Calculations on hexagonal SrPdAg4 (P-6m2) with r2SCAN yield a lattice constant a of 5.612 Å, a lattice constant c of 4.580 Å, a density of 8.313 g/cm³ and a mean distance to the nearest neighbour of 2.871 Å.

Calculations on rhombohedral CsGeI3 (R3m) with optB88-vdW yield a lattice constant a of 8.393 Å and a lattice constant c of 10.578 Å. As measured, it has a = 8.358, c = 10.61 Å (293 K, diffraction).

Calculations on hexagonal Zr3Co2In3 (P-62m) with r2SCAN yield a lattice constant a of 7.257 Å, a lattice constant c of 3.301 Å, a density of 8.118 g/cm³ and a mean distance to the nearest neighbour of 2.767 Å.

Calculations on tetragonal MnAg7 (I4/mmm) with PBEsol yield a lattice constant a of 5.734 Å, a lattice constant c of 8.003 Å, a density of 10.22 g/cm³ and a mean distance to the nearest neighbour of 2.848 Å.